P42/mnm MgF2(100) on Amm2 BaTiO3(100); r2SCAN+rVV10; ideal work of separation (W_sep) 0.650 J/m2; minimum distance across the interface d_min 1.96 Å; dipole potential step across the interface 0.644 eV
Ir₂RhMg (Imma, orthorhombic); r²SCAN; reflectivity at 450 nm 68 %; reflectivity at 550 nm 73 %; reflectivity at 633 nm 75 %; reflectivity at 650 nm 75 %
MgPtSi (Pnma); r²SCAN; direction-averaged coefficient of linear thermal expansion (CLTE) at 300 K 13.7 ×10⁻⁶ K⁻¹; coefficient of thermal expansion at 300 K in the full quasiharmonic approximation 15.2 ×10⁻⁶ K⁻¹; electronic contribution to the thermal expansion coefficient 0.1 ×10⁻⁶ K⁻¹; thermodynamic Gruneisen parameter (300 K) 2.18; thermal pressure coefficient γ_V at 300 K 5.1 MPa/K; zero-point lattice expansion ΔV/V 0.60 % of volume
Ga₂Rh₂Y (I4/mmm, tetragonal); r²SCAN; interband contribution to ε_2 at 0.5 eV 42; interband contribution to ε_2 at 0.75 eV 25; interband contribution to ε_2 at 1 eV 21; interband contribution to ε_2 at 1.25 eV 22; interband contribution to ε_2 at 1.5 eV 20; interband contribution to ε_2 at 2 eV 18
TaTi₄C₅ (I4/m, tetragonal); r²SCAN; per cent change in a-axis length for a unit-cell volume change of 1 per cent 0.33; % change in c per 1% change in cell volume 0.33
AuTe₂S (P-1, triclinic); HSE; calculated fundamental gap including spin–orbit effects 0.00 eV
InAl₃As₃Bi (Amm2, orthorhombic); r²SCAN; heat of formation -0.39 eV atom⁻¹
Ru₂Eu₅O₁₂ (C2/m, monoclinic); r²SCAN; net magnetic moment μ 0.00 μ_B/atom
Au₅Pd₇ (P-4m2, tetragonal); r²SCAN; heat of formation -0.09 eV atom⁻¹
SrHCl (P4/nmm, tetragonal); r2SCAN+rVV10; atomic volume 19.2 Å³/atom [observed: volume 19.50 Å³/atom (diffraction)]
C7H5F2NO (P21/c); r2SCAN+rVV10; H–N nearest-neighbor distance 1.01 Å; C–H nearest-neighbor distance 1.08 Å; C–O nearest-neighbor distance 1.24 Å; C–F nearest-neighbor distance 1.35 Å; distance between nearest carbon atoms 1.38 Å
GaZn₂Fe₆ (C2/m, monoclinic); r²SCAN; atomic volume 12.4 Å³/atom
Pd₅Ni₅Ta₂ (Pmmm, orthorhombic), -3% uniaxial strain along [010]; GGA-PBEsol; density of electronic states g(E) within roughly 0.4 eV on either side of the Fermi level 0.770 states/eV per atom; energy relative to the unstrained structure 6.825 meV atom⁻¹; longitudinal stress in uniaxial tension (+) or compression (−) -5.300 GPa
NiSc₂Mg(110) (P4/mmm, tetragonal), 6.8 Å film; r2SCAN+rVV10; work function 3.47 eV
AlPt₂Sc (Pmmm, orthorhombic); r²SCAN; avg. Bader charge (Sc) 1.62 e; avg. Bader charge (Pt) -1.89 e; avg. Bader charge (Al) 2.15 e
ordered La₂BiSb₀.₅As₀.₅ (P2/m, monoclinic); r2SCAN+rVV10; optical dielectric constant (real part, 633 nm) 8.3; imaginary part of the dielectric function at 633 nm 8.4
InNi₂Hf₂Sb (I-42d, tetragonal); r²SCAN; VB1–VB2 splitting 0.00 eV
Pt₃Co (Pm-3m, cubic), -0.75% uniaxial strain along [110]; r²SCAN; calculated energy gap 0.00 eV
La5RhBi2 (Pnma); r2SCAN+rVV10; EFG V_zz (Rh) -7.12 ×10²¹ V/m²; EFG asymmetry parameter η at the Rh site 0.44; EFG V_zz (Bi) -12.8 ×10²¹ V/m²; EFG asymmetry parameter η at the Bi site 0.28; magnitude of e²qQ/h at the Bi site 131 MHz; highest zero-field quadrupole resonance frequency of the Bi nuclei 21.6 MHz
FeCrB₂ (Pmc2₁, orthorhombic); GGA-PBEsol; modulus of elasticity in shear 182 GPa; modulus of elasticity in tension 454 GPa
C30H22N6 (P-1); r2SCAN+rVV10; E_above_hull 263 meV atom⁻¹; atomisation energy per atom 5.28 eV atom⁻¹; density 1.34 g/cm3
In₃Ti₄Hf (P4/mmm, tetragonal); r²SCAN; EFG V_zz (Hf) -25.3 ×10²¹ V/m²; EFG asymmetry parameter η at the Hf site 0.10; magnitude of e²qQ/h at the Hf site 2061 MHz; highest zero-field quadrupole resonance frequency of the Hf nuclei 441 MHz; EFG V_zz (Ti) -3.07 ×10²¹ V/m²; EFG asymmetry parameter η at the Ti site 0.13
C₈H₆ClI (P1, triclinic); r2SCAN+rVV10; average electron effective mass 3.60 mₑ
Sr2CoRuO6 (C2/m), at 300 K; r2SCAN+U; a-axis phonon thermal conductivity κ_ph 3.7 W m⁻¹ K⁻¹; lattice thermal conductivity κ_l in the b direction 4.4 W m⁻¹ K⁻¹; lattice thermal conductivity κ_l in the c direction 4.4 W m⁻¹ K⁻¹
IrMo₂Nb₃ (Cmmm, orthorhombic); r²SCAN; reflectivity at 450 nm 58 %; reflectivity at 550 nm 66 %; reflectivity at 633 nm 69 %; reflectivity at 650 nm 69 %
C₃H₁₀Br₃HgN (P2₁/c, monoclinic); r2SCAN+rVV10; VB1–VB2 splitting 0.03 eV
Na3US4 (Cmmm); r²SCAN; E_above_hull 27 meV atom⁻¹; atomisation energy per atom 4.13 eV atom⁻¹; density 3.99 g/cm3; formation energy with SOC -1.581 eV atom⁻¹
Ga₂CoMn (I4/mmm, tetragonal); r²SCAN; EFG V_zz (Mn) 5.15 ×10²¹ V/m²; EFG asymmetry parameter η at the Mn site 0.00; magnitude of e²qQ/h at the Mn site 41.1 MHz; highest zero-field quadrupole resonance frequency of the Mn nuclei 12.3 MHz; EFG V_zz (Co) 7.68 ×10²¹ V/m²; EFG asymmetry parameter η at the Co site 0.00
AgCsGeF₆ (P312, trigonal); r²SCAN; atomic volume 19.9 Å³/atom
PdTeO₄ (C2/c, monoclinic); DD-RSH-CAM; calculated energy gap 2.77 eV
MgCa₃Si₂O₈ (C2/c, monoclinic); HSE; calculated energy gap 6.76 eV
Ga₂PdRu (P4/mmm, tetragonal); r²SCAN; DOS at the Fermi level 0.33 per eV per atom